| formula | symmetry | case | method | remark | result | experiment |
|---|---|---|---|---|---|---|
| LaP7 | P21/c | - | r²SCAN | - | highest polar longitudinal frequency 486 cm-1 | - |
| high-pressure clinoenstatite (MgSiO3) | C2/c | -1% biaxial strain in the (100) plane | rigid-ion Morse (force field) | - | volume 10.9 Å³/atom | unstrained MgSiO3 (Pbca): volume 10.42 Å³/atom (diffraction) |
| Mg11Ni2Mn7Ge10O40 | R-3m | - | r²SCAN | - | largest atomic moment 4.13 μB; magnetisation 0.00 T; lead of parallel spins over the best other order -50 meV per magnetic atom | - |
| BaSn2O2(OH)2 | P21/m | O vacancy defect, 4f site at (0.15, 0.5, 0.72) | r2SCAN+rVV10 with HSE06 band edges | further charges may be stable | unpaired electrons (charge +2) 0.00; unpaired electrons (charge +1) 1; unpaired electrons (charge 0) 0.00 | - |